Calculated properties

## triclinic As2P (P1)
HSE06 results
calculated VBM–CBM gap: 1.08 eV

## monoclinic LaSb3Se6 (P21/m)
HSE06 results
calculated VBM–CBM gap: 1.18 eV

## hexagonal Ba3Sr3Ca(0001) (P63/m), film thickness 3.4 Å
r2SCAN+SOC results
calculated VBM–CBM gap: 0.00 eV

## monoclinic LaCuTe2 (P21/c)
HSE06 results
calculated VBM–CBM gap: 1.21 eV

## Sb4N6Se (Pnnm)
TPSSh results
calculated VBM–CBM gap: 0.92 eV

## tetragonal CaFe4Al8 (I4/mmm)
r2SCAN results
calculated VBM–CBM gap: 0.00 eV

## triclinic Li4H16As3PC4O12 (P1)
optPBE-vdW results
calculated VBM–CBM gap: 4.76 eV

## tetragonal Ba2MgSi2O7 (P-421m)
r2SCAN results
calculated VBM–CBM gap: 5.20 eV
measured: Ba2MgSi2O7 (phase not stated): band gap 7.44 eV (approximate, host of Eu-doped phosphor, photoluminescence excitation)

## orthorhombic NaCl3 (Pnma)
GW (G₀W₀@r2SCAN) results
calculated VBM–CBM gap: 5.30 eV

## ZnAl2GeN4 (I-42m)
HSE06 results
calculated VBM–CBM gap: 4.23 eV

## monoclinic SnTaPt2Se8 (P2/m)
PBEsol results
calculated VBM–CBM gap: 0.00 eV

## rhombohedral Cs3KF4 (R3m)
HSE06 results
calculated VBM–CBM gap: 6.96 eV

## Cs2HfBi2 (Ibam)
r2SCAN+rVV10 results
calculated VBM–CBM gap: 0.40 eV

## monoclinic CuCrHfS4 (Cm)
HSE06 results
calculated VBM–CBM gap: 1.62 eV

## GaAl3N4 (P3m1)
LDA results
calculated VBM–CBM gap: 3.42 eV
measured: Al0.75Ga0.25N (alloy, wurtzite, P63mc): band gap 5.25 eV (film, 300 K, deep-UV photoluminescence)

## Ti2NbC, (100) thin film, ~10 Å thick, indexed on the ordered crystal's axes, outermost Ti replaced by Al
HSE12s results
calculated VBM–CBM gap: 0.00 eV